At the r²SCAN level, CuAl3P2Se2 in P-4m2 (+1% biaxial strain in the (001) plane) shows a lattice constant a of 3.931 Å, a unit cell dimension c of 11.00 Å, a density ρ of 3.560 g/cm^3, a mean nearest-neighbor separation of 2.390 Å, a shortest P–neighbor distance in the first coordination shell of 2.377 Å and a longest P bond length in the first coordination shell of 2.385 Å.
According to HSE06, AlInPAs in Pmm2, No. 25 has a lattice constant a of 4.081 Å, a unit cell dimension b of 4.094 Å, a unit cell dimension c of 11.59 Å, a density ρ of 4.250 g/cm^3, a mean nearest-neighbor separation of 2.482 Å and a shortest As–neighbor distance in the first coordination shell of 2.464 Å.
At the r²SCAN level, a Mo-for-W substitution (3-fold site) in hafnium tungsten nitride HfWN2 in P-6, No. 174 (dopant: Mo, 11.1%) shows a lattice constant a of 5.231 Å, a unit cell dimension c of 5.824 Å, a ⟨d⟩ from the doped site to its 3 NNs of 2.019 Å and a volumetric strain based on volume per atom of -0.059 %.
According to r²SCAN+rVV10, the indium zirconium selenide In2ZrSe3 in P2_1/m, No. 11 has a lattice constant a of 8.135 Å, a unit cell dimension b of 3.862 Å, a unit cell dimension c of 10.47 Å, a density ρ of 5.685 g/cm^3, a mean nearest-neighbor separation of 2.775 Å and a conventional unit cell angle β of 97.77 deg.
According to r²SCAN, a Mn-for-W substitution in intermetallic Ta3W2Ru in P4/mmm, No. 123 (1 out of 8) has a lattice constant a of 3.186 Å, a unit cell dimension c of 9.618 Å, a ⟨d⟩ from the doped site to its 8 NNs of 2.737 Å and a volumetric strain based on volume per atom of -1.223 %.
Measurements on unstrained ZrNi2Si2 (I4/mmm) find a = 3.75, c = 9.68 Å (diffraction). At the r²SCAN level, the zirconium nickel silicide ZrNi2Si2 in I4/mmm, No. 139 (+2% (001) biaxial strain) shows a lattice constant a of 3.826 Å, a unit cell dimension c of 9.450 Å, a density ρ of 6.358 g/cm^3, a mean nearest-neighbor separation of 2.395 Å, a shortest Zr–neighbor distance in the first coordination shell of 2.945 Å and a longest Zr bond length in the first coordination shell of 3.040 Å.
According to r²SCAN, Pt4Al in I4/m has a lattice constant a of 6.142 Å, a unit cell dimension c of 3.976 Å, a density ρ of 17.87 g/cm^3, a mean nearest-neighbor separation of 2.718 Å and an average distance from Pt to its 12 nearest neighbors of 2.770 Å.
At the r²SCAN level, BaScAgSe3 in P21/m (-0.8% biaxial strain in the (001) plane) shows a lattice constant a of 8.274 Å, a unit cell dimension b of 4.121 Å, a unit cell dimension c of 9.548 Å, a density ρ of 5.636 g/cm^3, a mean nearest-neighbor separation of 2.761 Å and a shortest Ba–neighbor distance in the first coordination shell of 3.238 Å.
Measurements on C4H12F4O2S2Sn2 (P-1) find a = 5.672, b = 7.76, c = 7.88 Å (single crystal, 100 K, single-crystal X-ray diffraction, on the paper's own axes). At the r²SCAN+D3(BJ) level, C4H12F4O2S2Sn2 in P-1, No. 2 shows a lattice constant a of 5.572 Å, a unit cell dimension c of 7.805 Å, a density ρ of 2.596 g/cm^3, a mean nearest-neighbor separation of 1.384 Å, a shortest S–neighbor distance in the first coordination shell of 1.536 Å and a longest S bond length in the first coordination shell of 1.536 Å.
As measured, LaPdBi (F-43m) has a = 6.82 Å. At the r²SCAN+rVV10 level, intermetallic LaPdBi in F-43m, No. 216 shows a lattice constant a of 6.888 Å.
At the r²SCAN level, BeCdSn2As4 in I-42m shows a lattice constant a of 5.901 Å and a unit cell dimension c of 11.49 Å.
Experimentally, Ni3La4O8 (I4/mmm) at ambient pressure has a = 3.963, c = 26.037 Å (15 K, neutron powder diffraction). According to r²SCAN, T′-Ni3La4O8 (under 8 GPa pressure) has a lattice constant a of 3.882 Å, a unit cell dimension c of 25.68 Å, a density ρ of 7.378 g/cm^3, a mean nearest-neighbor separation of 2.116 Å, a shortest Ni–neighbor distance in the first coordination shell of 1.941 Å and a longest Ni bond length in the first coordination shell of 1.942 Å.
According to HSE06, Si3GeC2 in Cmc2_1, No. 36 (uniaxial strain ε = +0.5% along [100]) has a lattice constant a of 10.06 Å, a unit cell dimension b of 5.756 Å, a unit cell dimension c of 5.446 Å, a density ρ of 3.808 g/cm^3, a mean nearest-neighbor separation of 1.987 Å and a shortest C–neighbor distance in the first coordination shell of 1.915 Å.
As measured, Cr23C6 (Fm-3m) has a = 10.638 Å (cubic). According to PBEsol, the chromium carbide Cr23C6 in Fm-3m, No. 225 has a lattice constant a of 10.433 Å.
According to r²SCAN, WMoGeSi3 in P4mm (+1.5% biaxial strain in the (001) plane) has a lattice constant a of 3.284 Å, a unit cell dimension c of 7.874 Å, a density ρ of 8.538 g/cm^3, a mean nearest-neighbor separation of 2.581 Å, a shortest Ge–neighbor distance in the first coordination shell of 2.603 Å and a longest Ge bond length in the first coordination shell of 2.718 Å.
At the r²SCAN level, Ge2Si in Imm2 shows a lattice constant a of 3.952 Å, a unit cell dimension b of 11.85 Å, a unit cell dimension c of 5.588 Å, a density ρ of 4.399 g/cm^3 and a mean nearest-neighbor separation of 2.408 Å.
At the HSE06 level, ZrSrTeO6 in P312, No. 149 (under 9 GPa pressure) shows a lattice constant a of 5.337 Å, a unit cell dimension c of 4.965 Å, a density ρ of 5.456 g/cm^3, a mean nearest-neighbor separation of 1.984 Å, a shortest O–neighbor distance in the first coordination shell of 1.903 Å and a longest O bond length in the first coordination shell of 2.076 Å.
According to r²SCAN, a Zn-for-Au substitution in intermetallic K3NaAu2Bi2 in Pm, No. 6 (1 out of 8) has a lattice constant a of 6.285 Å, a unit cell dimension b of 6.459 Å, a unit cell dimension c of 6.866 Å and a volumetric strain based on volume per atom of 0.255 %.
Experiment gives C7H13Cl2N (P212121) a = 8.312, b = 9.493, c = 11.608 Å (293 K, diffraction, on the paper's own axes). According to r²SCAN+D3(BJ), C7H13Cl2N in P212121 (at 1 GPa) has a lattice constant a of 7.805 Å, a unit cell dimension c of 11.00 Å, a density ρ of 1.529 g/cm^3, a mean nearest-neighbor separation of 1.153 Å, a shortest N–neighbor distance in the first coordination shell of 1.059 Å and a longest N bond length in the first coordination shell of 1.059 Å.
According to r²SCAN, a Rh-for-Co substitution in intermetallic IrCo2Ni in P4/mmm, No. 123 (1 out of 16) has a lattice constant a of 3.601 Å, a unit cell dimension c of 3.685 Å, a ⟨d⟩ from the doped site to its 12 NNs of 2.594 Å and a volumetric strain based on volume per atom of 0.801 %.
According to HSE06, Pb3Si3N8 in P-6, No. 174 has a lattice constant a of 8.344 Å, a unit cell dimension c of 3.188 Å, a density ρ of 7.065 g/cm^3, a mean nearest-neighbor separation of 1.840 Å, a shortest Pb–neighbor distance in the first coordination shell of 2.068 Å and a longest Pb bond length in the first coordination shell of 2.196 Å.
According to r²SCAN, a Sn-for-In substitution (site 1 of 3) in indium gallium antimonide In6GaSb7 in C2/m, No. 12 (1 out of 18) has a lattice constant a of 14.06 Å, a unit cell dimension b of 4.282 Å, a unit cell dimension c of 12.89 Å, a ⟨d⟩ from the doped site to its 6 NNs of 3.050 Å and a volumetric strain based on volume per atom of 0.144 %.
At the rVV10 level, C2F4S2 in P2_1/c, No. 14 (remark: doubtful) shows a lattice constant a of 5.531 Å, a unit cell dimension b of 5.029 Å and a unit cell dimension c of 8.721 Å.
Experimentally, InPd2Gd (Fm-3m) has a = 6.756 Å (diffraction). At the PBEsol level, Heusler InPd2Gd shows a lattice constant a of 6.730 Å, a density ρ of 10.57 g/cm^3, a mean nearest-neighbor separation of 2.914 Å, a shortest In–neighbor distance in the first coordination shell of 2.914 Å and a longest In bond length in the first coordination shell of 2.914 Å.
As measured, Hg3Se2Br2 (C2/m) has a = 17.529, b = 9.408, c = 9.775 Å (on the paper's own axes). At the rVV10 level, Hg3Se2Br2 in C2/m shows a lattice constant a of 17.756 Å, a unit cell dimension b of 9.429 Å, a unit cell dimension c of 10.101 Å and a lattice angle β of 90.61 deg.
According to r²SCAN, the zirconium iridium telluride Zr6IrTe2 in P31m, No. 157 has a lattice constant a of 7.826 Å and a unit cell dimension c of 3.692 Å.
At the r²SCAN+rVV10 level, Mo3S5Se in R3 shows a lattice constant a of 5.716 Å, a unit cell dimension c of 18.18 Å, a density ρ of 5.104 g/cm^3 and a mean nearest-neighbor separation of 2.357 Å.
In the lab, unstrained K2CdSnS4 (monoclinic) shows a density of 3.209 g/cm³ (calculated from lattice parameters, X-ray). At the r²SCAN level, the potassium cadmium tin sulfide K2CdSnS4 in C2, No. 5 (uniaxial strain ε = +1.6% along [010]) shows a lattice constant a of 9.525 Å, a unit cell dimension b of 9.050 Å, a unit cell dimension c of 7.148 Å, a density ρ of 3.151 g/cm^3, a mean nearest-neighbor separation of 2.611 Å and a shortest K–neighbor distance in the first coordination shell of 3.042 Å.
At the r²SCAN level, HfK2Cl2I4 in C2/m, No. 12 (uniaxial strain ε = -1.2% along [001]) shows a lattice constant a of 12.97 Å, a unit cell dimension b of 8.205 Å, a unit cell dimension c of 8.033 Å, a density ρ of 4.107 g/cm^3, a mean nearest-neighbor separation of 2.798 Å and a shortest Cl–neighbor distance in the first coordination shell of 2.427 Å.
As measured, Sn5Cu6 (C2/c) has a = 11.022, b = 7.282, c = 9.827 Å (on the paper's own axes). According to r²SCANh, eta′-Sn5Cu6 has a lattice constant a of 10.989 Å, a unit cell dimension b of 7.244 Å, a unit cell dimension c of 9.823 Å and a lattice angle β of 98.74 deg.
At the PBEsol level, Au substituting for Ni in Y2PtNiC in P4/mmm (1 in 6) shows a lattice constant a of 4.902 Å, a unit cell dimension c of 3.644 Å, a ⟨d⟩ from the doped site to its 2 NNs of 1.991 Å and a volumetric strain based on volume per atom of 1.684 %.
According to r²SCAN, the lanthanum nickel oxide La4NiO8 in Cmmm, No. 65 (uniaxial strain ε = -0.5% along [001]) has a lattice constant a of 5.312 Å, a unit cell dimension b of 12.72 Å, a unit cell dimension c of 5.281 Å, a density ρ of 6.907 g/cm^3, a mean nearest-neighbor separation of 2.094 Å and a shortest Ni–neighbor distance in the first coordination shell of 1.827 Å.